DFT results

NaZr2VF11 (C2/m)
functional: r²SCAN+U
calculated bandgap: 2.1 eV

Ba3IrC3N3 (P63/m, hexagonal)
functional: DFT-HSE06
calculated bandgap: 1.1 eV

AgLaSe2 (P21/c, monoclinic)
functional: DFT-HSE06
calculated bandgap: 1.8 eV

ordered AlP0.75As0.25 (P-4m2, tetragonal)
functional: DFT-PBEsol
calculated bandgap: 1.3 eV

AgSrSi (P63/mmc, hexagonal)
functional: DFT-r2SCAN
calculated bandgap: 0.0 eV

SiGe (Pm)
functional: optB86b-vdW
calculated bandgap: 0.3 eV
expt.: Si0.5Ge0.5 (alloy, amorphous): optical gap 1.45 eV (film, hydrogenated a-Si,Ge:H, about 50 at.% Ge, glow discharge, Tauc plot)

ScKBr4 (P2/c, monoclinic)
functional: DFT-r2SCAN
calculated bandgap: 3.5 eV

hexagonal Li3P (P63/mmc), +2% biaxial strain in the (0001) plane
functional: PBE0
calculated bandgap: 2.0 eV

Ce2GeO2 (I4/mmm, tetragonal)
functional: DFT-r2SCAN
calculated bandgap: 0.0 eV

AlRhNbLi (F-43m, cubic), start: r²SCAN
functional: GW (G₀W₀@r²SCAN)
calculated bandgap: 0.4 eV

BeYBO4 (I-4, tetragonal)
functional: DFT-HSE06
calculated bandgap: 7.6 eV

BiF5 (I4/m, tetragonal)
functional: DFT-HSE06
calculated bandgap: 4.7 eV

Li3InAl4Te8 (P-4)
functional: DFT-r2SCAN
calculated bandgap: 0.8 eV

NaPF6 (Fm-3m, cubic), +4.5% (001) biaxial strain
functional: HSE06@PBE
calculated bandgap: 9.5 eV

orthorhombic TiBaO3, under uniaxial strain of +3% in the [100] direction
functional: DFT-HSE06
calculated bandgap: 3.6 eV
expt.: unstrained TiBaO3 (tetragonal, P4mm): band gap 3.2 eV

AgRb2Sb (Cmcm, orthorhombic)
functional: r²SCAN+rVV10
calculated bandgap: 1.5 eV

RuAl (Pm-3m), on the lattice of CoAl
functional: DFT-PBEsol
calculated bandgap: 0.0 eV

Ga2In4PSb5 (P3m1, trigonal)
functional: vdW-DF-C09
calculated bandgap: 0.0 eV

Tl2TeO3 (P21/c, monoclinic)
functional: G0W0 with spin-orbit coupling
calculated bandgap: 3.4 eV

HfLuO3F (Pc, monoclinic)
functional: DFT-HSE06
calculated bandgap: 6.1 eV

GaAl2As3 (Imm2)
functional: DFT-PBE
calculated bandgap: 1.2 eV

ZnNaN (F-43m, cubic)
functional: PBE0
calculated bandgap: 1.0 eV

BiLiSe2 (R-3m, rhombohedral)
functional: DFT-PBEsol
calculated bandgap: 0.9 eV

CdLi2O2 (P-4m2, tetragonal)
functional: DFT-HSE06
calculated bandgap: 3.1 eV

PdSeS (P212121)
functional: DFT-HSE06
calculated bandgap: 0.8 eV
expt.: PdSeS (alloy, Pbca): band gap 0.65 eV

ZnMgSSe (Pmm2, orthorhombic)
functional: HSE06@PBE
calculated bandgap: 3.1 eV

perovskite KZnF3 (Pm-3m)
functional: GW (G₀W₀@PBE)
calculated bandgap: 7.6 eV

SnWO4 (I41/amd)
functional: DFT-r2SCAN
calculated bandgap: 2.8 eV
expt.: SnWO4 (β, P213): band gap 2.7 eV (approximate)

GaBiO3 (Cm, monoclinic)
functional: DFT-HSE06
calculated bandgap: 3.3 eV

AlSc2N3 (Immm, orthorhombic)
functional: mBJ
calculated bandgap: 1.5 eV

KAs4O6F (P6mm)
functional: r²SCAN+rVV10
calculated bandgap: 3.1 eV

CsBeF3 (Pm-3m)
functional: DFT-HSE06
calculated bandgap: 7.4 eV